r²SCAN+rVV10 run on Na3GeSe3 (space group P2_1/c, no. 14) finished: calculated density = 3.58 g/cm³, energy relative to competing phases = -2 meV per atom, E_coh per atom = 3.24 eV/atom
r²SCAN+rVV10 run on LaMn2BiO (space group Cmcm) finished: volume per atom = 20.7 A^3/atom
r²SCAN+rVV10 run on ZnAl3HfN5 (space group R3m, no. 160) finished: formation energy from the elements = -1.41 eV/atom
DFT-PBE run on CsCl-type nickel monoaluminide, under 7.5 GPa pressure finished: DOS near EF (about ±0.2 eV) = 0.408 states/eV per atom, mean Fermi velocity ⟨vF⟩ = 7.421 10⁵ m/s, GH = 82.53 GPa, Young's modulus (Voigt–Reuss–Hill average) = 216.4 GPa, C11 = 242.9 GPa, C12 = 164.5 GPa [expt.: NiAl (B2, Pm-3m) at ambient pressure: Young's modulus = 206 GPa, C12 = 143 GPa (single crystal, 298 K); NiAl (Pm-3m) at ambient pressure: shear modulus = 76 GPa, C11 = 204.6 GPa (single crystal)]
r²SCAN+rVV10 run on Rb2TaAgPo4 (space group C2, no. 5) finished: calculated density = 6.80 g/cm³, E_coh per atom = 3.37 eV/atom
DFT (r2SCAN) run on Cu3TeS3Cl (space group R3m) finished: net magnetic moment μ = 0.00 μ_B/atom
HSE (32% exact exchange) run on Se in Al36Ga7In5N48 finished: energy referenced to the fully relaxed bulk binaries = 59 meV per cation
DFT (r2SCAN) run on U2NiSi3 (space group P6/mmm, no. 191) finished: formation energy from the elements = -0.58 eV/atom
DFT-PBEsol run on Th3N4 (thorium(IV) nitride) (space group R-3m, no. 166) finished: calculated density = 10.82 g/cm³ [expt.: density = 10.54 g/cm³ (Al4C3 type, 298 K, X-ray density, X-ray powder diffraction)]
DFT (r2SCAN) run on Mg5Ga2Sn (space group P4/mmm, no. 123) finished: flat-surface solar absorptance = 21 %, plasmonic FOM (−Re ε/Im ε) at 633 nm = 0.85, reflectance at 633 nm = 75 %, visible light transmittance of a film 10 nm thick = 16 %, absolute reflectance anisotropy between polarizations at 633 nm = 2 points, mean imaginary relative permittivity ε″ due to interband transitions in the 800–2500 nm range = 38.8
r²SCAN+U+rVV10 run on V(OH)3 (space group Cc, no. 9) finished: calculated density = 3.27 g/cm³
DFT (r2SCAN) run on ScS (scandium monosulfide) (space group P6_3/mmc, no. 194) finished: r2SCAN resistivity of a square wire of width 8 nm at 300 K = 56.9 micro-ohm cm
PBEsol, Reuss's bound at 300 K run on CdTl3Bi (space group I4mm, no. 107) finished: PBEsol-calculated K_Reuss at 300 K = 32.5 GPa
DFT (r2SCAN) run on LaRuSi3 (space group I4mm, no. 107) finished: calculated density = 5.95 g/cm³, energy relative to competing phases = 3 meV per atom, E_coh per atom = 5.57 eV/atom, electronic density of states at the Fermi level N(EF) = 0.36 per eV per atom
DFT (r2SCAN) run on HfGeAs (space group P4/nmm, no. 129) finished: calculated density = 9.78 g/cm³, energy relative to competing phases = 54 meV per atom, E_coh per atom = 5.08 eV/atom, electronic density of states at the Fermi level N(EF) = 0.31 per eV per atom
a fit to the RPA's screening (on r²SCAN's bands) run on Cu2ZnSiS4 (copper zinc silicon sulfide) (space group Pmn2_1, no. 31) finished: range-separation parameter of the model dielectric function = 1.31 Å⁻¹